DFT results

Task: estimate the r²SCAN result for Rb3KPt3Si12P8 [Pm-3n].
Answer: cell volume per atom 19.8 Å³ per atom

Task: estimate the LAK result for wurtzite MgTe.
Answer: cell volume per atom 34.7 Å³ per atom
When it is measured, the volume is 32.42 Å³/atom (diffraction).

Q: What does r²SCAN give for the cesium thallium nickel telluride Cs3TlNi2Te4 [#63]?
A: The cell volume per atom is 35.4 Å³ per atom.

Q: What does MACE-MPA-0 (machine-learned potential) give for the Sc-Zn-Al compound Sc2ZnAl3 [#25]?
A: The cell volume per atom is 18.1 Å³ per atom.

Task: estimate the r2SCAN+rVV10 result for α-CsFO2S.
Answer: cell volume per atom 20.1 Å³ per atom